Simulation summary

[DFT-r2SCAN] CuMg3Sn2S8 (space group Imm2, No. 44): 3d orbital population per Cu atom (occupied states) = 9.6, Cu 3d-band center vs. E_F (occupied states) = -2.01 eV, 5s orbital population per Sn atom (occupied states) = 1.2, Sn 5s-band center vs. E_F (occupied states) = -8.00 eV, 5p orbital population per Sn atom (occupied states) = 2.0, 3p orbital population per S atom (occupied states) = 5.0
[DFT-r2SCAN] orthorhombic PdSi, -3.6% biaxial strain in the (100) plane: lowest Γ-point phonon frequency excluding acoustic modes (imaginary reported as negative) = 91.50 cm^-1
[r2SCAN+rVV10] Rb3LiS2 (space group Ibam): theoretical E_g^dir = 2.48 eV
[r2SCAN+D3(BJ)] 1T-TiSe2 (space group P-3m1), -1.2% uniaxial strain along [1-100]: cell volume per atom = 21.6 Å3/atom [experimental value: unstrained TiSe2 (P-3m1): volume = 21.60 Å³/atom (diffraction)]